Computed values

| formula | space group | observed | method | remark | heat of formation [eV atom⁻¹] |
|---|---|---|---|---|---|
| AuPd4 | Immm | - | PET-OMat-S (machine-learned potential) | - | -0.04 |
| Sc8Cu2In | C2/m | - | DFT (r2SCAN) | - | -0.21 |
| NaTh2P3 | Immm | - | r2SCAN+rVV10 | - | -1.35 |
| Ho6FeBi2 | P-62m | - | r2SCAN+rVV10 | - | -0.52 |
| La2Ni8P | Amm2 | - | DFT (r2SCAN) | - | -0.45 |
| Pd2Te | P63/mmc | - | DFT (r2SCAN) | - | -0.25 |
| Hf2MoGa | P4/mmm | - | DFT (r2SCAN) | - | -0.37 |
| hexagonal gallium monosulfide | - | formation enthalpy = -46.4 kcal/mol (298 K, combustion calorimetry) | HSE06+D3 | - | -0.77 |
| Sm2EuBeO5 | P21/c | - | DFT (r2SCAN) | - | -3.44 |
| ZnY2ScC | P4/mmm | - | DFT (LDA) | doubtful: it includes the strain energy of another functional's geometry | -0.32 |
| NaAgCuAuS2 | I-4m2 | - | DFT (r2SCAN) | - | -0.42 |
| hafnon (hafnium(IV) silicate) | - | formation enthalpy = -2050 kJ/mol (powder, 298 K, drop solution calorimetry) | r2SCAN+D3(BJ) | - | -3.49 |
| Bi2SnS4 | Pnma | - | hybrid DFT (HSE06) | - | -0.36 |
| LuH2Se2Cl | P21/m | - | DFT (LDA) | doubtful: it relaxed to a cell whose proportions differ from the given one's by over 8% | -1.05 |
| Cd2SnO4 | P4122 | - | DFT (r2SCAN) | - | -1.54 |
| barium manganese trioxide (BaMnO3) | P63mc | - | vdW-DF3-opt2 | - | -2.55 |